First-principles data

Task: estimate the r2SCAN+rVV10 result for rhombohedral La$_6$SCl$_8$ (space group R$\bar{3}$).
Answer: volume 27.5 Å³ per atom

Q: What does r²SCAN give for rhombohedral Cs$_4$CaI$_6$ (space group R$\bar{3}$c)?
A: The volume is 52.1 Å³ per atom.

Task: estimate the MACE-MPA-0 (machine-learned potential) result for orthorhombic ordered Ga$_{0.5}$Al$_{0.5}$N (space group Pmc2$_1$).
Answer: volume 11.2 Å³ per atom

When WO3 (P21/c) is measured, the volume is 13.22 Å³/atom (diffraction).
Q: What does r²SCAN give for cubic WO$_3$ (space group I23)?
A: The volume is 13.4 Å³ per atom.

Task: estimate the r²SCAN result for monoclinic Sc$_6$GaP$_2$Se$_3$ (space group C2/m).
Answer: volume 20.0 Å³ per atom

As measured, GeO2 (P42/mnm) has a volume of 9.23 Å³/atom (diffraction).
Q: What does HSE give for GeO2 (space group Pna21)?
A: The volume is 16.2 Å³ per atom.

Task: estimate the r2SCAN+rVV10 result for monoclinic In$_2$Sn$_2$O$_5$ (space group P2/c).
Answer: volume 16.3 Å³ per atom

Task: estimate the r²SCAN result for tetragonal Ti$_4$IrAu (space group P4/mmm).
Answer: volume 16.2 Å³ per atom